Calculated properties

We ran PBEsol+DMFT at 600 K with a fixed double counting on Fe3Ge2 in R-3m, rhombohedral (double counting: fixed, bands: pbesol, kelvin: 600) and found that its proportion of states on the magnetic ions at the poorer edge of the DMFT band gap, defined as 0 if the gap is absent or set by a broad band is 0.00 %.

We ran r2SCAN with HSE06's shift on amorphous germanium-antimony-tellurium-selenium (15 at.% Ge, 12 at.% Sb, 26 at.% Te and 47 at.% Se) (remark: a learned potential made the glass) and found that its real part of the refractive index at 1550 nm is 3.176.

When Ti5Rh4Ir in P4/mmm, tetragonal is calculated with r2SCAN, the Ti 3d PDOS at EF (states/eV/Ti atom) is 1.14, the Rh 4d PDOS at EF (states/eV/Rh atom) is 0.42 and the Ir 5d PDOS at EF (states/eV/Ir atom) is 0.29.

We ran r2SCAN on Fe3PtPdNi7 in Fmmm (Fmmm order with 100% unlike pairs) and found that its net magnetization is 1.30 μ_B/atom.

We ran r2SCAN+U on iron oxyfluoride in Pmn21, orthorhombic and found that its VB1–VB2 splitting in the spin channel of the VBM is 0.07 eV.

We ran r2SCAN+rVV10 on C13H18N2O2S in P-1 and found that its N 2p electron count per atom (filled states) is 3.5, its barycentre of the filled part of the N 2p band referenced to the valence band edge Ev is -4.60 eV, its S 3p electron count per atom (filled states) is 1.5 and its barycentre of the filled part of the S 3p band referenced to the valence band edge Ev is -7.33 eV.

When Na3Sr3BiSb2 in P-62m, hexagonal is calculated with r2SCAN shifted to the HSE06 gap + SOC, the n(0) is 2.99, the electronic dielectric constant is 8.95, the index of refraction n for 589 nm light is 3.87, the double refraction at long wavelengths is 0.037, the birefringence Δn at 589 nm is 0.590 and the absorption threshold for vertical transitions at α = 1 μm⁻¹ is 1.35 eV.

We ran r2SCAN on Pd4Cu3As in I4/mmm, tetragonal and found that its Vzz at the As nucleus is 4.42 ×10²¹ V/m², its EFG asymmetry (As) is 0.00, its modulus of the arsenic nuclear quadrupole coupling e²Qq/h is 33.2 MHz and its highest NQR transition frequency for As is 16.6 MHz.

When OsBr6F2 in P21/c is calculated with r2SCAN+rVV10, the layer-to-layer distance in the crystal is 4.30 Å and the shortest interlayer contact distance d_min is 3.13 Å.

We ran r2SCAN+rVV10 on CaMg2Sb2 in P-3m1, trigonal and found that its Pugh ratio (K/G) is 1.48, its vl is 4.65 km/s, its shear wave velocity is 2.78 km/s, its Debye velocity is 3.07 km/s, its Debye temperature θD is 301 K and its κL,min is 0.61 W m-1 K-1. Experimentally, it has a longitudinal speed of sound of 4.33 km/s (polycrystal) and a transverse speed of sound of 2.716 km/s (polycrystal).

When YRh2Al5 in Immm, orthorhombic is calculated with r2SCAN, the interband contribution to ε2 at 3 eV is 11 and the interband contribution to ε2 at 5 eV is 8.1.

When TaNbV2Ni2 in Amm2, orthorhombic is calculated with r2SCAN, the real part ε1 of the complex permittivity for 633 nm light is -2.6 and the imaginary part of the dielectric constant at a wavelength of 633 nm is 29.

When AgNO2 in Imm2 is calculated with r2SCAN+rVV10, the energy difference ΔE (non-polar reference minus polar structure) is 979 meV atom⁻¹.

When Pd14AuGe in Amm2 is calculated with r2SCAN, the Pd 4d PDOS at EF (states/eV/Pd atom) is 1.26, the Au 5d PDOS at EF (states/eV/Au atom) is 0.23, the Ge 4s PDOS at EF (states/eV/Ge atom) is 0.12 and the Ge 4p PDOS at EF (states/eV/Ge atom) is 0.24.

We ran r2SCAN+U on PbPuV2O8 in C2/m and found that its Pb 6s electron count per atom (filled states) is 1.9, its barycentre of the filled part of the Pb 6s band referenced to the valence band edge Ev is -5.40 eV, its Pb 6p electron count per atom (filled states) is 0.7, its barycentre of the filled part of the Pb 6p band referenced to the valence band edge Ev is -3.60 eV, its Pu 6d electron count per atom (filled states) is 1.3 and its barycentre of the filled part of the Pu 6d band referenced to the valence band edge Ev is -3.75 eV.

We ran HSE06 on VP4O12 in Pbcn and found that its computed band gap is 2.94 eV.

When interstitial Cu in La3Cu3Sb4 in I-43d (in the growth that favours it most) is calculated with r2SCAN with HSE06 band edges, the formation energy (charge +1, Fermi level at VBM) is 1.01 eV and the formation energy (charge 0, Fermi level at VBM) is 1.54 eV.

We ran an optimally tuned hybrid (PBE-based, with a spin-orbit correction) on ordered CdTe0.25S0.75 in P-43m, cubic and found that its computed lowest direct band gap minus fundamental band gap from the optimally tuned hybrid is 0.00 eV.

We ran r2SCAN on Sc8Ge3SbTe4 in R-3m, rhombohedral and found that its Te 5p PDOS at EF (states/eV/Te atom) is 0.044.

When K3MgBr5 in I4/mcm, tetragonal is calculated with r2SCAN+rVV10, the valence-band hole effective mass within the ab plane is 2.5 m₀ and the hole mass parallel to the c-axis is 2.6 m₀.

When v(Ta) in Ta2PdS6 in C2/m, monoclinic (Δμ at the growth limit of lowest defect ΔHf) is calculated with r2SCAN+rVV10 with HSE06 band edges, the formation energy with the Fermi level at midgap is 3.00 eV.

We ran r2SCAN on Sm2(CN2)NCl in Cmmm, orthorhombic (remark: 4f levels left out) and found that its distance to the convex hull is 0.0 meV atom⁻¹ and its mass per unit volume is 5.58 g/cm^3.

When BaPtUO6 in P-31c, trigonal is calculated with r2SCAN shifted to the HSE06 gap, the absorption threshold for vertical transitions at α = 1 μm⁻¹ is 3.41 eV, the computed optical absorption onset relative to Eg is 0.39 eV, the absorption threshold for vertical transitions at α = 10 μm⁻¹ is 4.00 eV, the direct contribution to the absorption coefficient at 589 nm is 0.00 per μm and the η_max of an ideal 0.5 μm thick solar cell (direct transitions only) is 1.8 %.

When Cu4HfTe4 in I-42m (temperature: 300) is calculated with PET-OMAD, anharmonic (SCPH), on a structure that the potential relaxed and DFT didn't, the anharmonicity measure σ^A at 300 K without zero-point motion (SCPH, machine-learned potential) is 0.27.